Simulation summary

titanium monoxide (#187) was studied in DFT-r2SCAN, where its volume equals 9.6 Å³ per atom. In experiments on TiO (Fm-3m), the volume is 9.11 Å³/atom (diffraction).
bismuth niobium molybdenum oxide (BiNb8Mo7O32) (#69) was studied in r²SCAN+U, where its volume equals 12.2 Å³ per atom.
Within r²SCAN+rVV10, RbMnThS3 (Cmcm) is found to have a sizes of spin moments (with spin-orbit coupling, Mn) of 3.68 μB and a net spin moment (with spin-orbit coupling) of 4.00 μB per formula unit.
Within r²SCAN+rVV10 shifted to the HSE06 gap, CuC6N2H4SCl (#46) is found to have a refractive index at 589 nm (along a) of 2.69, a refractive index at 589 nm (along b) of 1.93 and a refractive index at 589 nm (along c) of 2.32.
cerium uranium tantalum nitride (Ce2UTaN6) (#14) was studied in DFT-r2SCAN, where its electrons per atom (filled shells, U 5f) equals 2.6, its band centre from the Fermi level (filled shells, U 5f) equals -2.53 eV, its electrons per atom (filled shells, Ta 5d) equals 2.5, its band centre from the Fermi level (filled shells, Ta 5d) equals -4.28 eV, its electrons per atom (filled shells, N 2p) equals 3.8 and its band centre from the Fermi level (filled shells, N 2p) equals -3.19 eV.
Within DFT-r2SCAN, sulvanite copper niobium selenide is found to have a highest mode slope of 1.8 cm-1/GPa, a highest mode Gruneisen parameter of 0.22, a least Gruneisen parameter of modes from 50 cm-1 of -0.2 and a bulk modulus of 38 GPa.
V3C (Cmcm) was studied in DFT-r2SCAN, where its reflectance (450 nm) equals 55 %, its reflectance (550 nm) equals 55 %, its reflectance (633 nm) equals 55 % and its reflectance (650 nm) equals 56 %.
Within DFT-r2SCAN, Y6BiP3Se2 (C2/m) is found to have a states at the Fermi level of 0.32 per eV per atom.
Within a learned potential, amorphous Si17As11Se72 is found to have a density of 3.608 g/cm³, a number density of 31.091 atoms/nm³ and a mean coordination of 2.455.
Within DFT-HSE06, the (11-1) surface of C8H10K2N2Zn (C2/c) (ending in H over half a plane of H, H and C, from the bulk band edges) is found to have a surface electron affinity of -0.09 eV.
Within DFT-r2SCAN, europium (#229) is found to have a cohesive energy of 2.24 eV per atom. In experiments on Eu (bcc, Im-3m), the cohesive energy is 42 kcal/mol (heat of sublimation).
yttrium ruthenium silicide (Y2RuSi2) (#12) was studied in DFT-r2SCAN, where its shear modulus equals 66.0 GPa, its Young's modulus equals 165 GPa, its Poisson ratio equals 0.25, its density equals 5.63 g/cm³, its hydrostatic bulk modulus equals 107 GPa and its universal anisotropy index equals 0.31.
TlSe-type thallium indium ditelluride was studied in DFT-r2SCAN, where its longitudinal speed of sound equals 2.42 km/s, its transverse speed of sound equals 1.37 km/s and its Debye temperature equals 139 K. Experiment gives TlInTe2 (I4/mcm) a Debye temperature of 148 K (TlSe type).
Within r²SCAN+U, NiVAsO6 (P-31c) is found to have a calculated least direct gap of 1.79 eV.
manganese vanadium telluride (MnV2Te4) (#12) was studied in r²SCAN + spin-orbit coupling, where its magnetic anisotropy constant equals 1.13 MJ/m³, its magnetic anisotropy field equals 4.8 T, its magnetic hardness parameter equals 2.01, its bound on the energy product equals 70 kJ/m³ and its spin magnetisation equals 0.59 T.
Within DFT-r2SCAN, PdCu6Ge (P-6m2) is found to have a density of states within about 0.2 eV of the Fermi level of 0.290 states/eV per atom.
Within r²SCAN shifted to the HSE06 gap, barium indium tantalum oxide (Ba4InTaO8) (#65) is found to have a refractive index at 589 nm (along a) of 2.00, a refractive index at 589 nm (along b) of 2.04 and a refractive index at 589 nm (along c) of 2.00.
N on O's site in Zn2Te3O8 (C2/c) (site 8f at 0.24 0.52 0.46) was studied in r²SCAN with HSE06 band edges, where its transition level below conduction band (+3/+2) equals 3.93 eV.
magnesium palladium antimonide (Mg2Pd8Sb) (#71) was studied in DFT-r2SCAN, where its permittivity at 633 nm (ε1) equals -7.8 and its permittivity at 633 nm (ε2) equals 17.
Within DFT-HSE06, a missing Sc atom (V_Sc) in calcium scandate (#227) is found to have a transition level above valence band (-2/-3) of 1.57 eV and a transition level below conduction band (-2/-3) of 4.00 eV.
Cd3In2Se3S3 (R3) was studied in r²SCAN+rVV10 shifted to the HSE06 gap, where its refractive index at long wavelengths equals 2.39, its electronic permittivity equals 5.72, its refractive index at 589 nm equals 2.65, its birefringence at long wavelengths equals 0.038, its birefringence at 589 nm equals 0.164 and its onset of direct absorption at 1 per μm equals 1.91 eV.
Neutral antisite Ru on the Pt sublattice (Ru_Pt) in La8RuIrPt2 intermetallic (#10) (24-atom supercell, referenced to the pure elements) was studied in PET-OMat-S (machine-learned potential), where its formation energy equals 1.58 eV.
RhAuSn4 intermetallic (#55) was studied in DFT-r2SCAN, where its interband ε2 (0.5 eV) equals 68, its interband ε2 (0.75 eV) equals 58, its interband ε2 (1 eV) equals 53, its interband ε2 (1.25 eV) equals 44, its interband ε2 (1.5 eV) equals 37 and its interband ε2 (2 eV) equals 30.
Mo2VTiSe4Te4 (#156) (1:1 superlattice) was studied in rev-vdW-DF2, where its formation energy equals -0.54 eV per atom.